Calculated properties

DFT-r2SCAN gives PbCl2-type CaF$_{2}$ a pressure derivative of the highest zone-centre vibrational frequency of 4.62 cm⁻¹ per GPa, a Grüneisen parameter γ of the highest Γ-point mode of 0.92, a frequency–pressure slope of the highest-lying Raman line of 6.89 cm⁻¹ per GPa, a minimum Grüneisen parameter of zone-center modes above 50 cm⁻¹ of 0.14, a bulk modulus from hydrostatic compression of 85 GPa and a highest Γ-point phonon frequency without LO–TO splitting of 426 cm-1. In the lab, CaF2 (fluorite, Fm-3m) shows a highest zone-centre phonon of 320 cm⁻¹ (Raman spectroscopy).
r2SCANh predicts that Ba3ZnTa2O9 (Immm) has a calculated smallest direct gap of 4.28 eV, a calculated E$_{gap}$ with SO coupling of 4.17 eV, a calculated density of 7.95 g/cm3 and a ΔE vs. competing phases of 11 meV atom⁻¹. Measurements on Ba3ZnTa2O9 (perovskite, P-3m1) find a density of 7.944 g/cm³ (theoretical density from lattice constants).
DFT-HSE06 gives rhombohedral Zn$_{2}$P$_{2}$S$_{6}$ (R-3, no. 148) a calculated electronic band gap of 3.18 eV. In the lab, Zn2P2S6 (C2/m) shows an optical gap of 3.4 eV.
DFT-r2SCAN predicts that orthorhombic BeSiN2 (Pna21) has a calculated density of 3.24 g/cm3 and an atomisation energy per atom of 5.91 eV atom⁻¹. In the lab, it shows a density of 3.24 g/cm³ (298 K, X-ray).
DD-RSH-CAM with spin-orbit coupling gives cubic TlRbCl$_{2}$ (Fm-3m, no. 225) a calculated difference between the lowest direct and fundamental band gaps (E$_{dir}$ − E$_{g}$) in DD-RSH-CAM of 0.46 eV.
DFT-r2SCAN predicts that D022 Al$_{3}$Ti (remark: without LO-TO splitting) has a highest optical phonon frequency at Γ of 361 cm-1.
r2SCAN+U predicts that rhombohedral NiBiBa$_{2}$O$_{6}$ (R-3m, no. 166) has a maximum local magnetic moment of 1.66 μ_B, a μ_0M_s of 0.00 T and a FM stabilisation energy against the most favourable competing order of -35 meV per magnetic atom.
PBEsol+DMFT at 600 K with J = 0.2 eV gives Na3CrO4 (I-42m) (j: 0.2, double counting: following, kelvin: 600) a minimum of the magnetic-ion character at the VBM and at the CBM (DMFT, 0 if gapless or if the gap is set by a wide band) of 0.0 %.